RhPS (Pmn2_1) by DFT (PBE) -> cell volume per atom 15.7 Å^3/atom
K4ICl3 (Pm-3m) by r2SCAN+D4 -> cell volume per atom 34.7 Å^3/atom
LiMgGaTeO6 (R3) by hybrid DFT (HSE06) -> cell volume per atom 10.0 Å^3/atom
ScOBr (Pmmn) by HSE06+D3 -> cell volume per atom 19.6 Å^3/atom [expt.: volume = 20.36 Å³/atom (293 K, diffraction)]
In2SbTe (P4/mmm) by r2SCAN+rVV10 -> cell volume per atom 28.5 Å^3/atom
SnICl (Pnma) by r2SCAN+rVV10 -> cell volume per atom 31.6 Å^3/atom
ThMo2Si2C (P4/mmm) by DFT (r2SCAN) -> cell volume per atom 16.0 Å^3/atom
YP2O6F (C2/m) by DFT (r2SCAN) -> cell volume per atom 13.5 Å^3/atom
CdBeO2 (Pna2_1) by r2SCAN+rVV10 -> cell volume per atom 10.4 Å^3/atom
Cs2IBr (P4/mmm) by DFT (PBEsol) -> cell volume per atom 42.4 Å^3/atom
MgSnP2 (Pmc2_1) by DFT (r2SCAN) -> cell volume per atom 25.0 Å^3/atom
CsCr3As3 (P21/m), no spin by DFT (r2SCAN) -> cell volume per atom 23.9 Å^3/atom